Q: What does HSE06 give for C10H6N4O4S2 (space group P21/c)?
A: The calculated band gap is 2.1 eV.

Q: What does rVV10 give for ZrSn$_{2}$N$_{4}$ (space group R3m, #160)?
A: The calculated band gap is 0.9 eV.

Task: estimate the HSE06 result for C$_{10}$H$_{18}$Cl$_{2}$N$_{2}$O$_{4}$Zn (space group C2/c, #15).
Answer: calculated band gap 6.7 eV

Task: estimate the HSE06 result for CsRb$_{5}$Bi$_{2}$ (space group P3m1, #156).
Answer: calculated band gap 0.3 eV

Task: estimate the HSE06 result for InGaP$_{2}$ (space group P3m1, #156) (1 + 1 superlattice).
Answer: calculated band gap 1.5 eV
In experiments on InGaP2 (alloy, F-43m), the band gap is 1.9 eV (295 K).

Task: estimate the r2SCAN result for Sc2SbS (space group R3m).
Answer: calculated band gap 0.0 eV

Task: estimate the HSEsol+SOC result for the (110) surface plane of TiTaMoRh (space group F$\bar{4}$3m, #216) (11.1 Å film).
Answer: calculated band gap 0.0 eV

Task: estimate the HSE06 result for Ag$_{3}$TcBr$_{2}$F$_{6}$ (space group C2/m, #12).
Answer: calculated band gap 0.0 eV

Q: What does HSE06 give for VSiSe (space group P4/nmm, #129)?
A: The calculated band gap is 0.0 eV.

Q: What does revTPSS give for Pd$_{4}$Ga$_{3}$Ge (space group R3, #146)?
A: The calculated band gap is 0.0 eV.

Q: What does r2SCAN give for Fr4CuSi2O7 (space group P-1)?
A: The calculated band gap is 1.6 eV.

Task: estimate the HSE06 result for Ba2YCrO6 (space group Fm-3m).
Answer: calculated band gap 1.9 eV